DFT results

crystal  space group  system  method  result  measured
Ti4C  I41/amd  -  GGA-PBEsol  density of electronic states g(E) within roughly 0.2 eV on either side of the Fermi level 1.129 states/eV per atom; isotropic shear modulus μ (Hill approximation) 42.01 GPa; polycrystalline Young's modulus (Hill) 115.6 GPa; elastic tensor component C11 284.2 GPa; elastic tensor component C12 83.64 GPa; elastic tensor component C13 112.1 GPa  -
CoB  #194  -  DFT-LDA  density of electronic states g(E) within roughly 0.2 eV on either side of the Fermi level 0.189 states/eV per atom; average Fermi velocity 5.489 10⁵ m/s  -
NiAgCu4Al2  #160  (11-20) surface, 6.2 Å thick film  HSE  density of electronic states g(E) within roughly 0.2 eV on either side of the Fermi level 0.313 states/eV per atom  -
ZrNb2SiC4  R3m  -  LAK  density of electronic states g(E) within roughly 0.2 eV on either side of the Fermi level 0.185 states/eV per atom  -
Ag5Pt  #47  -  GGA-PBEsol  density of electronic states g(E) within roughly 0.2 eV on either side of the Fermi level 0.293 states/eV per atom; isotropic shear modulus μ (Hill approximation) 41.33 GPa; polycrystalline Young's modulus (Hill) 113.0 GPa; ν (Hill average) 0.367; longitudinal sound velocity vl (polycrystalline) 3.965 km/s; polycrystalline transverse sound velocity 1.819 km/s  -
Sn3PbSi2  #44  biaxially strained by +3.6% in the (100) plane, cell otherwise fixed  PBEsol+D3  density of electronic states g(E) within roughly 0.2 eV on either side of the Fermi level 0.160 states/eV per atom  -
Fe4CoNi2  #42  biaxially strained by +3% in the (001) plane, cell otherwise fixed  HSE  density of electronic states g(E) within roughly 0.2 eV on either side of the Fermi level 0.349 states/eV per atom; spin polarization ratio near the Fermi energy -33.40 %; maximum local spin moment 3.103 μ_B  -
LaScS2  P4/mmm  on the lattice of LaYS2  SOGGA11  density of electronic states g(E) within roughly 0.2 eV on either side of the Fermi level 0.646 states/eV per atom; average Fermi velocity 5.693 10⁵ m/s  -
L12 CrPt3  -  -  GGA-PBEsol  density of electronic states g(E) within roughly 0.2 eV on either side of the Fermi level 1.189 states/eV per atom; average Fermi velocity 2.990 10⁵ m/s; spin polarization ratio near the Fermi energy 58.33 %; maximum local spin moment 2.639 μ_B  ordered moment = 2.88 μB (for Cr, polarized neutron diffraction)
Ba2BiVN4  P4mm  -  WC  density of electronic states g(E) within roughly 0.2 eV on either side of the Fermi level 0.160 states/eV per atom  -
SrIrIn2  Cmcm  (001) surface, 4.0 Å film  GGA-PBEsol  density of electronic states g(E) within roughly 0.2 eV on either side of the Fermi level 0.788 states/eV per atom  -
BaNiGe  P4/nmm  on the lattice of CaNiGe  HSE  density of electronic states g(E) within roughly 0.2 eV on either side of the Fermi level 0.713 states/eV per atom  -
MnSi2  Fm-3m  -  GGA-PBEsol  density of electronic states g(E) within roughly 0.2 eV on either side of the Fermi level 0.784 states/eV per atom; average Fermi velocity 4.148 10⁵ m/s; spin polarization ratio near the Fermi energy -23.03 %; maximum local spin moment 1.356 μ_B  -
Ru6Al5P  #71  (001) surface, 6.3 Å thick film  r2SCAN+D3(BJ)-ATM  density of electronic states g(E) within roughly 0.2 eV on either side of the Fermi level 0.880 states/eV per atom  -
PbO2  Fm-3m  at 1.5 GPa  GGA-PBEsol  density of electronic states g(E) within roughly 0.2 eV on either side of the Fermi level 0.276 states/eV per atom; average Fermi velocity 2.174 10⁵ m/s  -
ZrInSeS  #160  -  r2SCAN-L  density of electronic states g(E) within roughly 0.2 eV on either side of the Fermi level 0.507 states/eV per atom; average Fermi velocity 4.328 10⁵ m/s  -